First-principles data

1. SrNi2ZnF8 (100) (#65), film 10.2 angstroms in thickness: WC surface ionization potential 6.66 eV
2. Ag5AsS5 (#12): r²SCAN zz component of the As electric-field-gradient tensor in its principal axis system 2.52 ×10²¹ V/m², ηQ(As) 0.41, As quadrupolar coupling constant CQ (absolute value) 18.9 MHz, As NQR frequency ν_NQR (highest line) 9.72 MHz
3. La2IrAgZn (#11): r²SCAN imaginary part of the interband dielectric function at 3 eV 14, imaginary part of the interband dielectric function at 5 eV 6.6
4. YBO3 (#167): r²SCAN zz component of the Y electric-field-gradient tensor in its principal axis system -5.07 ×10²¹ V/m², ηQ(Y) 0.00, zz component of the B electric-field-gradient tensor in its principal axis system 2.72 ×10²¹ V/m², ηQ(B) 0.00, B quadrupolar coupling constant CQ (absolute value) 2.67 MHz, B NQR frequency ν_NQR (highest line) 1.34 MHz
5. Ba3V2O8 (#166): the Bethe-Salpeter equation for an X-ray absorption spectrum (on r2SCAN's bands) (remark: at one of O's 2 sites) σ_abs at the first O K-edge XAS peak (BSE) 2.08 Mb
6. NaInGe2O6 pyroxene, neutral O monovacancy (2-fold site), 40-atom supercell, referenced to the pure elements: SevenNet-0+D3(BJ) (machine-learned potential) ΔEf 3.92 eV
7. HgRuF6 (P-1): r²SCAN magnetic moment on the ruthenium atom 1.16 Bohr magnetons
8. Fdd2 Sr3P4(010) on P-421m BaSe3(101): r2SCAN+rVV10 with HSE06 band edges valence band offset Ev(Sr3P4) − Ev(BaSe3) 0.95 eV, conduction band offset Ec(Sr3P4) − Ec(BaSe3) 0.60 eV
9. Sc8P4S3 (C2/m): r²SCAN K0 94 GPa
10. ScCuGe (#189): r²SCAN a-axis plasma energy 1.5 eV, plasma energy along the c axis 2.4 eV
11. InSe (#8): vdW-DF3-opt2 cell volume per atom 29.6 A^3/atom
12. KNaAmTaO5 (P4/nmm): r²SCAN Na quadrupolar coupling constant CQ (absolute value) 1.83 MHz, Na NQR frequency ν_NQR (highest line) 0.914 MHz, zz component of the Ta electric-field-gradient tensor in its principal axis system 23.8 ×10²¹ V/m², ηQ(Ta) 0.00, Ta quadrupolar coupling constant CQ (absolute value) 1828 MHz, Ta NQR frequency ν_NQR (highest line) 392 MHz
13. CeIrAl4Ga2 (#123), at 3 GPa: r²SCAN ΔV/V -2.639 %
14. HgS (Pm-3m): r²SCAN cell volume per atom 20.4 A^3/atom [experiment: HgS (F-43m): volume = 25.05 Å³/atom (diffraction)]
15. SrTi2Nb2O6 (#123): r2SCAN+U (remark: metallic, and in good metals electrons carry most of the heat) Pugh's ratio B/G 1.89, P-wave velocity VP 7.61 km/s, shear sound velocity 4.24 km/s, Debye velocity 4.72 km/s, θ_Debye 610 K, minimum phonon thermal conductivity 1.7 W m⁻¹ K⁻¹
16. C17H14Cl2O4 (#2): r2SCAN + spin-orbit coupling r²SCAN energy gap with spin-orbit interaction 4.15 eV
17. FrYSe2 (#166): HSE computed bandgap 2.61 eV
18. BaLa2H8 (#71): r²SCAN energy separation between the two highest valence bands 0.94 eV
19. SrAu2(NH3)2 (#12): r2SCAN+rVV10 enthalpy of formation -0.39 eV per atom
20. alpha-quartz SiO2 (#154): r²SCAN K0 38 GPa [experiment: bulk modulus = 36 GPa (quartz, 298 K)]
21. pyrite-type PdN2: GGA-PBEsol softest optical mode frequency at q = 0 (negative if unstable) 169.6 cm^-1
22. NaAg4Br5 (#139): r²SCAN cell volume per atom 24.5 A^3/atom
23. Ni2MnGe (#123): r²SCAN K0 163 GPa
24. Cu2Au2Sn (#127): r²SCAN partial DOS of Cu 3d states at EF per eV and Cu atom 0.093, partial DOS of Au 5d states at EF per eV and Au atom 0.065, partial DOS of Sn 5s states at EF per eV and Sn atom 0.10, partial DOS of Sn 5p states at EF per eV and Sn atom 0.42